Computed values

Formula  Symmetry  System  Theory  Remark  Result  expt.
ordered Ti₀.₇₅Zr₀.₂₅N  P-6m2, #187  -  DFT (r2SCAN)  -  density of states within about 0.2 eV of the Fermi energy 0.330 states/eV per atom  -
YScSe3  Pnma  -  DFT (r2SCAN)  -  net magnetic moment μ 0.00 μ_B/atom  -
Na₂HfF₆ (sodium hafnium fluoride)  P-31m, #162  -  DFT (r2SCAN)  without LO-TO splitting  top zone-centre optical mode 589 cm-1  -
fluorite-type PbO₂  -  -  r2SCAN with spin-orbit coupling  -  E_inv (r2SCAN, negative for inverted bands) -0.76 eV  -
face-centered cubic Al  -  uniaxial strain ε = -1% along [110]  DFT (PBEsol)  -  average volume per atom 16.1 A^3/atom  unstrained Al (Fm-3m): volume 16.41 Å³/atom (diffraction)
AgSb2Se3Br  P21/m  -  DFT (r2SCAN)  -  net magnetic moment μ 0.00 μ_B/atom  -
Na2ZrBr6  P-31m  -  r2SCAN+rVV10  -  lowest optical phonon frequency 22 cm-1; highest zone-centre vibrational frequency including the LO shift 267 cm-1; summed width of the hyperbolic frequency windows 57 cm-1  -
anti-K2NiF4-type Ca₄Sb₂O  -  -  DFT (r2SCAN)  -  mass per unit volume 3.90 g/cm3; decomposition energy (negative if stable) -86 meV per atom; atomisation energy per atom 4.18 eV atom⁻¹  -
Cs₂Pb₃S₄ (cesium lead sulfide)  C2/c, #15  -  r2SCAN+rVV10  -  mass per unit volume 5.70 g/cm3; atomisation energy per atom 3.47 eV atom⁻¹  -
CrN₂ (chromium nitride)  P6₃/mmc, #194  -  DFT (PBE)  -  E_f -0.31 eV atom⁻¹  -
NaBeF3  P21/c  -  hybrid DFT (HSE06)  -  calculated smallest direct gap 9.62 eV  -
Li3Sb  Fm-3m  -  rSCAN  -  electron effective mass m* 0.35 m_e  -
LiTcN₂ (lithium technetium nitride)  I-42d, #122  -  DFT (r2SCAN)  -  average volume per atom 12.0 A^3/atom  -
CuAu-ordered CuGaS2  P-4m2  carriers: electrons  PBEsol, with HSE06's band energies  -  μn from full matrix elements, maximum over axes 910 cm²/Vs; electron mobility perpendicular to the c axis in a tetragonal, trigonal or hexagonal crystal 860 cm²/Vs; μn (∥ c) 910 cm²/Vs; μ(m*_DOS/m0)^(3/2) for electrons 79 cm²/Vs; electron momentum relaxation time 110 fs; absolute value of the Seebeck coefficient S at n = 10¹⁸ cm⁻³ (n-type, same model) 250 uV/K  -
NaPa₃O₈ (sodium protactinium oxide)  C2/m, #12  -  optB86b-vdW  -  mass per unit volume 8.89 g/cm3  -
LaAlGe (lanthanum aluminum germanide)  I4₁md, #109  -  DFT (PBE)  -  net magnetic moment μ 0.00 μ_B/atom  -